Simulation summary

[PET-OMat-S (machine-learned potential)] Ni4AuAgIn6 (space group P2/m): bulk modulus B_0 = 90 GPa
[r²SCAN] Ta2NbMo5 (space group I4/mmm): bulk modulus B_0 = 246 GPa
[r²SCAN] K6Si2O7 (space group P21/c): bulk modulus B_0 = 46 GPa
[DFT-LDA] clausthalite (lead selenide): bulk modulus B_0 = 60 GPa; vs experiment: bulk modulus 47.7 GPa (cubic, from elastic constants)
[PET-OMat-S (machine-learned potential)] tellurium (space group Pm-3m), at 1.5 GPa: bulk modulus B_0 = 58 GPa; vs experiment: Te (P3221) at ambient pressure: bulk modulus 19 GPa
[r²SCAN] CuMg2Se3 (space group P63/mcm): bulk modulus B_0 = 62 GPa
[MACE-MPA-0 (machine-learned potential)] Ba2Cu2ZnO2S2 (space group I4/mmm): bulk modulus B_0 = 70 GPa
[r²SCAN] Ni6SnTe2 (space group I-4m2): bulk modulus B_0 = 121 GPa
[SevenNet-0 (machine-learned potential)] Ru9Al (space group P-6m2): bulk modulus B_0 = 268 GPa
[r²SCAN] strontium disulfide (space group I4/mcm): bulk modulus B_0 = 53 GPa
[r²SCAN] KSrBi2 (space group P4/mmm): bulk modulus B_0 = 19 GPa
[r2SCAN+rVV10] Y2SnAs (space group Cmcm): bulk modulus B_0 = 76 GPa